Computed values

Within r2SCAN, CaBe2Ge2-type LaIr₂Si₂ is found to have a superconducting gap Δ of 0.37 meV, a relative spread of SC gap values of 41 %, a London penetration depth λL of 63 nm, a superconducting coherence length of 160 nm, a Sommerfeld constant γ including the electron-phonon factor (1 + λ) of 10 mJ/(K² mol of formula units) and a total DOS at the Fermi level (both spins) of 0.53 per eV per atom. Measurements on it find a Sommerfeld coefficient of 8.1 mJ/(mol K²) (from the heat capacity, on a polycrystal).
Within r2SCAN, tetragonal GeP is found to have an E above hull of 102 meV atom⁻¹, a cohesive energy of 3.55 eV atom⁻¹, a Fermi-level density of states of 0.20 per eV per atom, a band-structure Sommerfeld coefficient γ_band of 0.94 mJ/(mol K²) and a crystal density of 4.81 g cm⁻³. Experiment gives it a density of 4.9 g/cm³ (tetragonal high-pressure phase (distorted NaCl), quenched, X-ray density).
Within PBEsol, Ruddlesden–Popper Sr₃Ti₂O₇ [I4/mmm] is found to have an absolute entropy at 298.15 K of 283.3 J/(mol K).
Within PBEsol+DMFT, Ca₂PtPdPb₄ [Amm2] is found to have a Sommerfeld coefficient γ of 6.440 mJ/(mol K²).
SrCaRh [Cmce] was studied in r2SCAN, where its E above hull equals 53 meV atom⁻¹, its cohesive energy equals 3.35 eV atom⁻¹, its Fermi-level density of states equals 0.39 per eV per atom, its band-structure Sommerfeld coefficient γ_band equals 2.73 mJ/(mol K²) and its crystal density equals 4.18 g cm⁻³.
Mo₂N [I4₁/amd] was studied in PBEsol+DMFT, where its Sommerfeld coefficient γ equals 6.321 mJ/(mol K²).
Within r2SCAN, ordered CuGeAs₀.₅P₁.₅ [C2] is found to have a vibrational contribution to the entropy at 50 K of 11.6 J/(mol K), a vibrational contribution to the entropy at 100 K of 36.8 J/(mol K), a vibrational contribution to the entropy at 200 K of 82.8 J/(mol K), a vibrational contribution to the entropy at 298 K of 116.8 J/(mol K), a vibrational contribution to the entropy at 600 K of 182.8 J/(mol K) and a vibrational contribution to the entropy at 1000 K of 232.8 J/(mol K).
Ni₂Pd₃Pt [C2/m] was studied in r2SCAN, where its E above hull equals 19 meV atom⁻¹, its cohesive energy equals 4.59 eV atom⁻¹, its Fermi-level density of states equals 0.77 per eV per atom, its band-structure Sommerfeld coefficient γ_band equals 10.86 mJ/(mol K²), its crystal density equals 12.69 g cm⁻³ and its ΔHf (incl. SOC) equals -0.036 eV atom⁻¹.